{"formula": "SrGaBi2", "sg": "P4/mmm", "xc": "DFT-r2SCAN", "formation energy [eV per atom]": -0.42}
{"formula": "Ga5Ge", "sg": "Cmmm", "xc": "DFT-r2SCAN", "formation energy [eV per atom]": 0.20}
{"formula": "Al1 As6 Ga6 Sb1", "sg": "R3m, no. 160", "xc": "DFT-r2SCAN", "formation energy [eV per atom]": -0.43}
{"formula": "C8H16N4O5", "sg": "P21", "xc": "r2SCAN+rVV10", "formation energy [eV per atom]": -0.49}
{"formula": "O7 Si2 Te1", "sg": "R3̄, no. 148", "case": "non-spin-polarized", "xc": "r2SCAN+rVV10", "formation energy [eV per atom]": -2.21}
{"formula": "BaTeS3", "sg": "Pnma", "xc": "r2SCAN+rVV10", "formation energy [eV per atom]": -1.09}
{"formula": "fluorite-type LaH₂", "sg": "Fm3̄m, no. 225", "experiment": "formation enthalpy -208 kJ/mol, or -0.719 eV/atom (298 K)", "xc": "DFT-r2SCAN", "formation energy [eV per atom]": -0.73}
{"formula": "Mg1 Ni1 Ti1", "sg": "P4/nmm, no. 129", "xc": "DFT-r2SCAN", "formation energy [eV per atom]": -0.23}
{"formula": "PdIn", "sg": "Pm-3m", "experiment": "formation enthalpy -122.8 kJ/mol (powder, 320 K, liquid-tin solution calorimetry)", "xc": "vdW-DF3-opt2", "formation energy [eV per atom]": -0.49}
{"formula": "Y₃CmV₄O₁₆", "sg": "C222, no. 21", "xc": "DFT-r2SCAN", "formation energy [eV per atom]": -3.26}
{"formula": "Al3 La2 Pt4 Si1", "sg": "P4̄m2, no. 115", "xc": "OFR2", "remark": "doubtful: it includes the strain energy of another functional's geometry", "formation energy [eV per atom]": -1.15}
{"formula": "Cd1 Mg5 Te6", "sg": "P31m, no. 157", "xc": "TPSS", "remark": "doubtful: it includes the strain energy of another functional's geometry", "formation energy [eV per atom]": -0.84}